The first ionization energy of the thorium atom is 609 kJ/mol.

The first ionization energy of cerium is 534 kJ/mol.